Simulation summary

At the DFT-r2SCAN level, Cd4SeTe3 (P3m1) (on the lattice of Cd4STe3) shows a calculated smallest direct gap of 0.865 eV.
According to DD-r2SCANH, CCl2F2 (Fdd2) (under 6 GPa pressure) has a calculated smallest direct gap of 9.447 eV.
According to DD-RSH-CAM, BSiAsN4 (R3) has a calculated smallest direct gap of 6.925 eV.
According to DD-RSH-CAM, AlB3N4 (P-4m2) (+3% strain along [110], no Poisson relaxation) has a calculated smallest direct gap of 5.489 eV.
At the DFT-HSE06 level, ordered In0.8Al0.2N (Imm2) (ε_[010] = -1.2%, uniaxial) shows a calculated smallest direct gap of 1.122 eV, a ΔE vs. the undeformed cell of 1.256 meV atom⁻¹ and a uniaxial stress (+ tensile, − compressive) of -2.352 GPa.
At the GW (G₀W₀@HSE06) level, Sc3SbSe2Te4 (R3m) shows a calculated smallest direct gap of 1.776 eV.
According to DFT-HSE06, the magnesium copper gallium selenide Mg2CuGaSe4 (I-42m) (ε_[110] = +0.8%, uniaxial) has a calculated smallest direct gap of 2.201 eV.
According to DFT-HSE06, the (100) surface of RbNaS (P4/nmm) (11.6 Å film) has a calculated smallest direct gap of 2.792 eV.
At the HISS+SOC level, CdSn2Se2Te (P3m1) (+1.5% biaxial strain in the (0001) plane) shows a calculated smallest direct gap of 0.504 eV, a ΔE vs. the undeformed cell of 3.249 meV atom⁻¹ and a ⟨σ∥⟩ (tension positive) of 1.217 GPa.
At the DFT-HSE06 level, wurtzite BP (under biaxial strain of -3% in the (0001) plane) shows a calculated smallest direct gap of 3.515 eV. In the lab, BP (F-43m) shows a smallest direct gap of 4.25 eV (film, photo- and electroreflectance).
According to TM, ZnPb4TeSe4 (I4/m) has a calculated smallest direct gap of 1.077 eV.
At the DFT-HSE06 level, the (11-20) face of potassium lead phosphide KPbP (P63mc) (6.2 Å slab) shows a calculated smallest direct gap of 1.047 eV.
At the r2SCANh level, the magnesium cadmium selenide Mg2Cd5Se7 (R3m) shows a calculated smallest direct gap of 1.960 eV.
At the DFT-HSE06 level, the (11-20) face of palladium lead fluoride PdPbF6 (R-3m) (11.0 Å slab) (remark: doubtful) shows a calculated smallest direct gap of 3.568 eV.
At the M11 level, Ba2HfSTe2Se (Immm) shows a calculated smallest direct gap of 5.391 eV.
At the HISS level, the barium calcium gallium oxide BaCaGa4O8 (Imm2) (under 5 GPa pressure) shows a calculated smallest direct gap of 6.021 eV.
At the DFT-PBEsol level, the cadmium hafnium oxide CdHfO3 (I4/mcm) shows a calculated smallest direct gap of 1.234 eV.
According to DFT-r2SCAN, the strontium scandium oxide SrSc2O4 (Ama2) has a calculated smallest direct gap of 4.150 eV.
At the DFT-HSE06 level, the strontium calcium cadmium sulfide SrCaCdS3 (C2/c) shows a calculated smallest direct gap of 3.310 eV.
According to r2SCAN+rVV10, InB3N2P2 (Pmm2) (+1.5% biaxial strain in the (010) plane) (remark: doubtful: the gap is so narrow that the bands may be crossed or inverted) has a calculated smallest direct gap of 0.567 eV.
According to HSE06@PBE, SrBaNH (Cm) (under biaxial strain of -2% in the (010) plane) has a calculated smallest direct gap of 2.871 eV.
At the DFT-HSE06 level, the calcium vanadium nitride Ca3VN3 (Cmcm) shows a calculated smallest direct gap of 1.953 eV.
At the B3LYP level, the cadmium mercury zinc sulfide CdHgZn2S4 (P3m1) shows a calculated smallest direct gap of 1.995 eV.
According to r2SCAN+D3(BJ), AgBaI2Br (C2) has a calculated smallest direct gap of 3.380 eV.
According to PBEsol+SOC, vacancy-ordered double perovskite PtCs2Br6 has a calculated smallest direct gap of 1.250 eV. When PtCs2Br6 (Fm-3m) is measured, the optical gap is 1.88 eV (powder).
At the LAK level, MgCd2STe2 (Imm2) shows a calculated smallest direct gap of 1.606 eV.
At the evGW0@r2SCAN level, BaMoSe4 (I41/a) shows a calculated smallest direct gap of 1.949 eV.
At the evGW@r2SCAN level, Mg3BeS2Se2 (R3m) shows a calculated smallest direct gap of 5.035 eV.
At the PBE0 level, GaKAsH (P3m1) shows a calculated smallest direct gap of 2.545 eV.
According to DD-r2SCANH, C5H11NO5 (Cc) (under 2 GPa pressure) has a calculated smallest direct gap of 9.423 eV.
According to optB88-vdW, B1 PbS has a calculated smallest direct gap of 0.585 eV. In the lab, it shows a smallest direct gap of 0.41 eV (rocksalt, 300 K).
At the HISS+SOC level, the copper yttrium selenide CuYSe2 (P3m1) shows a calculated smallest direct gap of 1.705 eV.